chalcopyrite MgSiAs2 [I-42d, no. 122]; r²SCAN+rVV10; density: 3.62 g/cm³; energy above competing phases: -21 meV/atom; cohesive energy: 3.60 eV/atom
BeHgSi2As4 [I-4]; r2SCAN; volume: 21.4 Å³/atom
Co1 Pd2 Sc4 Zn1 [R-3m, no. 166]; mBEEF; formation energy: -0.68 eV/atom
Au1 Ir1 Nb3 V3 [R3, no. 146]; HSE06; bulk modulus: 224 GPa
MgIr2Ga2 [P4/mbm], at 1.5 GPa; r2SCAN; change in volume: -0.802 %
C7H11NOS [P-1, no. 2]; r2SCAN; r2SCAN gap without the coupling: 4.24 eV
ordered Hg0.5Zn0.5S [Pna21, no. 33]; HSE06; theoretical band gap: 1.72 eV
C1 Pd1 [P3, no. 143]; r²SCAN+rVV10; volume: 12.1 Å³/atom
Ca1 O3 Se1 [P21/c, no. 14]; r2SCAN; elastic constant (C46): -3.7 GPa
amorphous Si83Al17 oxynitride with 5% N; r²SCAN+rVV10 (remark: a learned potential made the glass); Cahill-Pohl minimum thermal conductivity at 300 K: 1.1 W/(m K); Cahill-Pohl minimum thermal conductivity at high temperature: 1.4 W/(m K); longitudinal speed of sound: 6.42 km/s; transverse speed of sound: 3.79 km/s
Al1 Pt1 Sr1 Zn2 [Imm2, no. 44]; r2SCAN; field gradient Vzz (Sr): 4.49 ×10²¹ V/m²; field gradient's asymmetry (Sr): 0.34; quadrupole coupling size (Sr): 33.1 MHz; highest NQR line (Sr): 5.46 MHz; field gradient Vzz (Al): 1.80 ×10²¹ V/m²; field gradient's asymmetry (Al): 0.06
Nb1 S4 W1 [P2/m, no. 10]; SevenNet-0 (machine-learned potential) (remark: doubtful: it includes the strain energy of another functional's geometry); energy of mixing from NbS2 and WS2 in the R-3m structure: 6.090 meV/atom
La2NiTiO6 [R-3]; PBEsol (remark: not the ground state); largest spin moment on one atom: 1.532 μB; vs experiment: La2NiTiO6 (P21/c): ordered moment 2.05 μB (for Ni, 1.5 K, neutron powder diffraction)
Cs2BaH4 [I4/mmm]; HSE06; theoretical smallest direct gap: 3.438 eV
NiZr4N5 [I4/m]; r2SCAN; density of states within about 0.2 eV of the Fermi level: 0.297 states/eV per atom; spin polarisation near the Fermi level: -23.89 %; largest spin moment on one atom: 1.342 μB
Ba1 Li1 O3 Pu1 [P21/m, no. 11]; r2SCAN; mean electron effective mass: 0.65 m_e
Sc3 Zr1 [P63/mmc, no. 194]; r2SCAN; quadrupole coupling size (Zr): 8.74 MHz; highest NQR line (Zr): 2.62 MHz
Ir(111) coating on SiO2(110) (rutile structure); r²SCAN+rVV10; spacing: 2.07 Å
Mo5 Ta7 [Cmmm, no. 65]; r2SCAN (remark: metallic, and in good metals electrons carry most of the heat); bulk over shear modulus: 3.06; longitudinal sound speed: 4.81 km/s; transverse sound speed: 2.29 km/s; mean sound speed: 2.58 km/s; Debye temperature: 299 K; minimum lattice thermal conductivity: 0.79 W/(m K)
CaCuAg2Al2 [Cmmm]; r2SCAN; plasma frequency: 5.24 eV; rms Fermi velocity: 7.78 ×10⁵ m/s; resistivity times mean free path: 15.7 ×10⁻¹⁶ Ω m²; lowest plasma frequency: 4.07 eV; highest plasma frequency: 6.45 eV; resistivity times mean free path along best axis: 11.8 ×10⁻¹⁶ Ω m²
Nb1 Te2 [P-6m2, no. 187]; r²SCAN+D3(BJ); density of states within about 0.4 eV of the Fermi level: 0.747 states/eV per atom
Cu2 Y1 [I4/mmm, no. 139]; r2SCAN; net magnetic moment: 0.00 μB/atom
Ca3 Cu8 Ga3 [C2/m, no. 12]; r2SCAN; colour CIELAB (L*): 84; colour CIELAB (a*): 0.00; colour CIELAB (b*): 6; colour CIELAB (C*): 6
Ga3 H5 Li3 Sc5 [Imm2, no. 44]; r2SCAN; volume: 14.1 Å³/atom
Ag1 Cu4 Li5 [Cmmm, no. 65], -1.5% [100] uniaxial strain; MACE-MPA-0 (machine-learned potential); lowest optical phonon at the zone centre (negative if imaginary): 60.18 cm⁻¹
InAlP2 [P-4m2], temperature: 300; Boltzmann equation in r²SCAN+rVV10; mean lattice thermal conductivity in r2SCAN with dispersion forces at 300 K: 37.6 W/(m K); lattice thermal conductivity in its worst direction at 300 K by the Boltzmann equation in r2SCAN: 28.95 W/(m K); ratio of the best direction's lattice thermal conductivity to the worst's at 300 K by the Boltzmann equation in r2SCAN: 1.45; mean width of the phonons, as a share of their frequency, at 300 K by the Boltzmann equation in r2SCAN: 0.57 %; share of the lattice thermal conductivity that is tunnelling between modes at 300 K by the Boltzmann equation in r2SCAN: 0.20 %
Ru2 Sc1 Sn2 [Pmmn, no. 59]; r2SCAN; resistivity times mean free path along worst axis: 25.4 ×10⁻¹⁶ Ω m²
Ca2GaMoO6 [P21/c]; r²SCAN+U; formation energy: -2.66 eV/atom
Cs2IBr [R-3m]; r²SCAN+rVV10; distance to the next valence band: 0.00 eV
Sn0.762W0.238S2 [P-3m1, no. 164], substitutionally disordered alloy; r²SCAN+rVV10; mean sizes of spin moments in atomic spheres (W): 0.12 μB
Ac1 Cs3 O6 Sb2 [P-3m1, no. 164]; r²SCAN+rVV10; electron density of states mass: 2.8 m_e; effective density of conduction states at 300 K: 1.1e+20 per cm³; distance to the next conduction band: 0.00 eV; hole mass: 1.6 m_e; hole density of states mass: 4.1 m_e; effective density of valence states at 300 K: 2.1e+20 per cm³
Fe1 Na4 O3 [Cc, no. 9]; r²SCAN+U; hole mass (at 6° from the normal to the bc plane): 39 m_e